Calculated properties

zinc selenide was studied in DFT (r2SCAN), where its elastic constant (C11) equals 90.2 GPa, its elastic constant (C12) equals 53.0 GPa and its elastic constant (C44) equals 41.4 GPa. In experiments on it, the C11 is 81 GPa (cubic ZnS structure), the C12 is 50.6 GPa (295 K, ultrasonic pulse echo) and the C44 is 40.6 GPa (zinc blende).

Within DFT (r2SCAN), YbRhIn₄ (Pmma, orthorhombic) is found to have a permittivity at 633 nm (ε1) of -2.5 and a permittivity at 633 nm (ε2) of 34.

CuSn(BO₃)₂ (P-1, triclinic) was studied in r2SCAN+U, where its volume equals 9.7 Å³ per atom.

Within r2SCAN + spin-orbit coupling, SrCo₂GeN (Cmcm, orthorhombic) is found to have an orbital moments (spins along b, Co) of 0.045 μB and an orbital moments (spins along c, Co) of 0.066 μB.

Within PET-OMat-S (machine-learned potential), Ni₃Sn₄ (C2/m, monoclinic) (+2.4% [010]/[100] shear strain) is found to have a lowest optical phonon at the zone centre (negative if imaginary) of 93.83 cm⁻¹.

Hf₅PdSn₃ (P6₃/mcm, hexagonal) was studied in DFT (r2SCAN), where its nearest neighbours (Hf–Pd) equals 2.76 Å, its nearest neighbours (Hf–Hf) equals 2.90 Å and its nearest neighbours (Hf–Sn) equals 2.95 Å.

Within r2SCAN + spin-orbit coupling, Y₃Fe₇Co₂ (R-3m, rhombohedral) is found to have an orbital moments (spins along c, Co) of 0.084 μB and an orbital moments (spins along a, Co) of 0.063 μB.

Within DFT (r2SCAN), TaMn₂Pt₃ (P4/mmm, tetragonal) is found to have an electrons per atom (filled shells, Ta 5d) of 4.0, a band centre from the Fermi level (filled shells, Ta 5d) of -2.93 eV, an electrons per atom (filled shells, Mn 3d) of 5.5, a band centre from the Fermi level (filled shells, Mn 3d) of -3.46 eV, an electrons per atom (filled shells, Pt 5d) of 9.0 and a band centre from the Fermi level (filled shells, Pt 5d) of -4.01 eV.

amorphous W₆₀Si₄₀ was studied in DFT (r2SCAN) (remark: a learned potential made the glass; this method failed its lab check), where its total thermal conductivity (100 K) equals 1.65 W/(m K), its total thermal conductivity (150 K) equals 2.33 W/(m K), its total thermal conductivity (200 K) equals 2.99 W/(m K), its total thermal conductivity (250 K) equals 3.63 W/(m K), its total thermal conductivity (400 K) equals 5.60 W/(m K) and its total thermal conductivity (500 K) equals 6.94 W/(m K).

Within DFT (r2SCAN), Au₆Sn₂Si (P2₁/c, monoclinic) is found to have a states at Fermi level with spin-orbit coupling of 0.37 per eV per atom.

Hole-type charge carriers in sodium indate (R-3m, rhombohedral) was studied in HSE06 + spin-orbit coupling, where its Seebeck coefficient at 300 K (doping 1e+18 per cm³) equals 832 μV/K, its Seebeck coefficient at 300 K (doping 1e+19 per cm³) equals 634 μV/K, its Seebeck coefficient at 300 K (doping 1e+20 per cm³) equals 437 μV/K and its Seebeck coefficient at 300 K (doping 1e+21 per cm³) equals 245 μV/K.

Within r2SCAN+rVV10, Pb3ZrO5 (P-1) is found to have a density of 8.38 g/cm³, an energy above competing phases of 46 meV/atom and a cohesive energy of 5.35 eV/atom.

chromium diarsenide (Pnnm, orthorhombic) was studied in DFT (r2SCAN), where its bulk modulus equals 96 GPa.

Within DFT (r2SCAN), BaSiTe3 (C2/m) is found to have a formation energy of -0.88 eV per atom.

Ho₅Ni₂In₄ (Pbam, orthorhombic) was studied in DFT (r2SCAN), where its field gradient Vzz (Ni) equals 5.56 ×10²¹ V/m², its field gradient's asymmetry (Ni) equals 0.38, its quadrupole coupling size (Ni) equals 21.8 MHz and its highest NQR line (Ni) equals 11.1 MHz.

Within r2SCAN+rVV10, Y4SbSe2 (Cmcm) is found to have a field gradient Vzz (Sb) of 14.1 ×10²¹ V/m², a field gradient's asymmetry (Sb) of 0.90, a quadrupole coupling size (Sb) of 185 MHz, a highest NQR line (Sb) of 49.8 MHz, a field gradient Vzz (Se) of -3.21 ×10²¹ V/m² and a field gradient's asymmetry (Se) of 0.44.

C₁₂H₁₂O₄ (C2/m, monoclinic) (under an applied pressure of 4.5 GPa) was studied in v2-sregTM (remark: doubtful), where its mean electron effective mass equals 5.22 electron masses.

Cs₂Cu₃PdF₁₂ (R-3m, rhombohedral) was studied in DFT (r2SCAN), where its volume equals 15.8 Å³ per atom.

Within r2SCAN+U+rVV10, K₂BaMnBr₆ (P2₁/c, monoclinic) is found to have an energy above hull of 58 meV/atom and a density of 3.70 g/cm³.

Within DFT (r2SCAN), SrMg₃Ga₂ (Immm, orthorhombic) is found to have a width of hyperbolic range of 0.00 eV and a mean interband ε2 from 800 to 2500 nm of 24.

Rb₄Fe₂O₅ (C2/c, monoclinic) was studied in r2SCAN+U, where its volume equals 19.9 Å³ per atom.

Within r2SCAN+U and HSE06, La₂ZnMnO₆ (P2₁/c, monoclinic) is found to have a strongest infrared line of 419 cm-1, a strongest infrared line's intensity of 1220 km/mol, a total infrared intensity of 9749 km/mol and a highest polar longitudinal frequency of 682 cm-1.

RbGaH₂AsO₄F₃ (C2/c, monoclinic) was studied in DFT (r2SCAN), where its mean phonon frequency (Rb) equals 77 cm-1, its mean phonon frequency (Ga) equals 249 cm-1, its mean phonon frequency (H) equals 1634 cm-1, its mean phonon frequency (As) equals 322 cm-1, its mean phonon frequency (O) equals 467 cm-1 and its mean phonon frequency (F) equals 281 cm-1.

Within r2SCAN+rVV10, Rb4SeS3 (Cmmm) is found to have a bulk modulus of 17 GPa.